As measured, Mn5Si3 (P63/mcm) has an ordered moment of 2.3 μB (for Mn, the largest of the sites' moments). revPBE+D3 gives hexagonal Mn5Si3 a site-resolved spin magnetic moment of Mn of 1.71 Bohr magnetons.

HSEsol gives tetragonal Mn2B in I4/mcm a site-resolved spin magnetic moment of Mn of 3.43 Bohr magnetons and a site-resolved spin magnetic moment of B of 0.37 Bohr magnetons.

As measured, Mn2SiO4 (Pnma) has an ordered moment of 5 μB (orthorhombic, for Mn, 4.2 K). r2SCAN+D3 predicts that tephroite (manganese orthosilicate) (remark: D3 may have made this false) has a site-resolved spin magnetic moment of Mn of 4.21 Bohr magnetons.